Computed values

[DFT-r2SCAN] tetragonal Y2RhIr in P4/mmm, no. 123: imaginary part of the interband dielectric function at 3 eV = 8.5, imaginary part of the interband dielectric function at 5 eV = 11
[HSE06 with spin–orbit coupling] tetragonal AgInTe2 (silver indium telluride) in P-4m2, no. 115, hole-type charge carriers: maximum PF/τ at 300 K = 4.8 ×10¹⁰ W/(m K² s), maximum PF/τ at 600 K = 17 ×10¹⁰ W/(m K² s), maximum PF/τ at 900 K = 37 ×10¹⁰ W/(m K² s)
[a search for surface states (r2SCAN)] wurtzite-derived Zn3MoN4 (remark: may differ on a face or cut of like energy): theoretical extension of empty surface states into the gap from the conduction band edge = 0.00 eV, theoretical extent of occupied surface states into the band gap = 0.17 eV, theoretical part of the energy gap Eg taken up by surface states = 0.17 eV
[DFT-r2SCAN] (100)-oriented tetragonal Ti4Fe5Al surface in P4/mmm, no. 123, terminated by 5 Fe, with Ti4Al beneath: electron work function = 4.02 eV
[r2SCAN+U] trigonal RbCr(SO4)2 in P-3, no. 147: site-resolved magnetic moment (Cr) = 2.45 Bohr magnetons
[DFT-r2SCAN] monoclinic La3MnGa3 in C2/m, no. 12: elastic constant C46 = 0.5 GPa
[r2SCAN+rVV10 with HSE06 band edges] tetragonal Cu2HgSnTe4 in I-42m, no. 121, tellurium-site nitrogen, defect formation energy minimized over growth conditions: formation energy with the Fermi level at midgap = 3.20 eV
[HSE06 with spin–orbit coupling] orthorhombic K2PdAs2 in Cmcm, no. 63: undoped electrical conductivity over relaxation time at 900 K = 0.0027 ×10¹⁸ per Ω m s
[DFT-HSE06] orthorhombic ordered Ga0.5Al0.5N in Pmc21, no. 26, gallium-site silicon: trap level Et − Ev (1+/0) = 4.33 eV, trap depth Ec − Et (1+/0) = 0.04 eV
[DFT-r2SCAN] tetragonal ordered InAs0.5P0.5 in I-42d, no. 122: electron-phonon contribution to the band gap temperature coefficient at 300 K (fixed lattice) = -0.21 meV/K, electron-phonon zero-point renormalization of the band gap (fixed lattice) = -32 meV, phonon-induced band gap shift at 300 K (fixed lattice, including zero-point motion) = -81 meV
[DFT-r2SCAN] monoclinic PrB3O6 (praseodymium metaborate) in C2/c, no. 15, (10-1) facet, terminated by 2 O, with B beneath: outward relaxation of surface O atoms relative to the slab center = -0.11 Å
[r2SCANh] Sr2CaWO6 in Pmmn: theoretical minimum direct band gap = 4.17 eV, theoretical E_gap with SO coupling = 4.13 eV, crystallographic density Dx = 5.81 g/cm^3, formation energy with respect to competing phases = 65 meV/atom; vs experiment: Sr2CaWO6 (double perovskite, P21/c): band gap = 3.51 eV (powder, optical gap quoted from earlier work)
[r2SCAN with spin–orbit coupling] CsCuZrSe3 in Cmcm, electrons (remark: The undoped crystal's own electrons and holes change the coefficient by 10 μV/K or more up to 10¹⁹ per cm³ at 600 K and up to 10²⁰ at 900 K, and the second set's often at heavier doping and lower temperature too. Those values hang on the gap, and on giving electrons and holes the same relaxation time. r2SCAN usually makes a gap too narrow. HSE06 gives these bands a gap of 0.95 eV): S at carrier concentration 1e+19 cm⁻³ and T = 900 K = -172 uV/K, S at carrier concentration 1e+20 cm⁻³ and T = 900 K = -302 uV/K, S at carrier concentration 1e+21 cm⁻³ and T = 900 K = -111 uV/K
[DFT-r2SCAN] SrCa3Au in Cm: volume dependence of the magnetic moment, ∂ln m/∂ln V = -0.44, B = 20.5 GPa
[DD-RSH-CAM] tetragonal Mg2NF in I41/amd, no. 141, hydrogen in an interstitial position: trap level Et − Ev (1+/1−) = 3.46 eV, trap depth Ec − Et (1+/1−) = 1.42 eV
[DFT-r2SCAN] orthorhombic La3CuO2S3 in Pnma, no. 62, for T = 600 K: lattice component of thermal conductivity (κl) = 1.6 W m-1 K-1, isotope-pure lattice thermal conductivity (LTC) = 1.6 W m-1 K-1, lattice thermal conductivity at a grain size of 100 nm = 1.3 W m-1 K-1, thermal diffusivity of the lattice = 0.76 mm²/s, CV/V = 2.09 MJ/(m³ K), anharmonic linewidth/frequency (heat-capacity-weighted, %) = 5.8
[HSE06 with spin–orbit coupling] interface of Ge0.90625Si0.09375 with Ge0.5625Si0.4375 on a (001) Si0.375Ge0.625 substrate: conduction band offset ΔEc (positive if lower in Ge0.90625Si0.09375) = -0.213 eV, valence band offset ΔEv (positive if lower in Ge0.5625Si0.4375) = 0.340 eV, theoretical bandgap of Ge0.90625Si0.09375 = 0.802 eV, theoretical bandgap of Ge0.5625Si0.4375 = 0.929 eV
[r2SCAN+rVV10] film of diiron boride (001) on RuGe(100): d_min (film–substrate) = 2.14 Å, interfacial dipole = 0.64 eV
[DFT-r2SCAN] cubic SrB6 (strontium hexaboride) in Pm-3m, no. 221, uniaxially strained by -2.25% along [110]: cell volume per atom = 10.4 Å^3/atom
[DFT-r2SCAN] stannite copper cobalt tin selenide: average Cu Bader charge = 0.43 e, average Co Bader charge = 0.76 e, average Sn Bader charge = 1.20 e, average Se Bader charge = -0.70 e
[r2SCAN+U+rVV10] hexagonal CsCoCl3 (cesium cobalt trichloride) in P63/mmc, no. 194: Vzz at the Cs nucleus = 3.44 ×10²¹ V/m², EFG asymmetry parameter η at the Cs site = 0.00, unsigned quadrupole coupling constant (QCC) of Cs = 0.285 MHz, highest NQR transition frequency for Cs = 0.061 MHz, Vzz at the Co nucleus = 8.51 ×10²¹ V/m², EFG asymmetry parameter η at the Co site = 0.00
[RPA@r2SCAN] hexagonal WP (tungsten phosphide) in P63/mmc, no. 194: enthalpy of formation = 0.36 eV/atom
[DFT (LDA)] monoclinic TlGeF2Br in P21/m, no. 11, ultrathin sheet, 2L (remark: doubtful: differences from other cells or methods may come from unequal k-meshes, smearings or other settings): cleavage energy Ecl = 0.33 J m-2
[r2SCAN+rVV10] KLaCdBr6 in P-31c: cell volume per atom = 35.8 Å^3/atom
[r2SCAN with HSE06 band edges] tetragonal AgGaGeS4 (AGGS) in I-4, no. 82, silver-site praseodymium, defect formation energy minimized over growth conditions: formation energy (charge +2, Fermi level at VBM) = -0.75 eV, formation energy (charge +1, Fermi level at VBM) = 1.05 eV, formation energy (charge 0, Fermi level at VBM) = 2.30 eV, formation energy (charge -1, Fermi level at VBM) = 4.96 eV, formation energy (charge -2, Fermi level at VBM) = 7.33 eV, formation energy (charge -3, Fermi level at VBM) = 10.75 eV
[DFT-r2SCAN] rhombohedral CaBiO3 in R-3, no. 148: imaginary part of the interband dielectric function at 3 eV = 1.5, imaginary part of the interband dielectric function at 5 eV = 2.9
[DFT-r2SCAN] tetragonal Ca4ScPd5 in P4/mmm, no. 123: elastic constant C11 = 97.7 GPa, elastic constant C12 = 60.2 GPa, elastic constant C13 = 47.9 GPa, elastic constant C33 = 107 GPa, elastic constant C44 = 28.1 GPa, elastic constant C66 = 29.4 GPa
[PBE0] m-hafnium oxide, complex formed by oxygen-site nitrogen and fluorine in an interstitial position (remark: N_O–F_i can rearrange into a lower defect; F_i can rearrange into a lower defect): Eb (N_{O}^1- + F_{i}^1- ⇌ (N_{O}-F_{i})^2-, > 0 is attractive) = -0.12 eV
[DFT-HSE06] rhombohedral GeAs3 in R-3m, no. 166: theoretical Eg = 0.00 eV
[DFT-r2SCAN] tetragonal Co2NiGa4 in I4/mmm, no. 139: enthalpy of formation = -0.22 eV/atom
[r2SCAN with HSE06's shift] amorphous In30.8Ga9.2O60 (remark: a learned potential made the glass): refractive index at 633 nm = 2.109
[r2SCAN with spin–orbit coupling] rhombohedral SiP2Se6 in R3, no. 146 (remark: The undoped crystal's own electrons and holes change the coefficient by 10 μV/K or more up to 10¹⁸ per cm³ at 900 K, and the second set's often at heavier doping and lower temperature too. Those values hang on the gap, and on giving electrons and holes the same relaxation time. r2SCAN usually makes a gap too narrow. HSE06 gives these bands a gap of 1.72 eV): undoped electrical conductivity over relaxation time at 900 K = 0.0040 ×10¹⁸ per Ω m s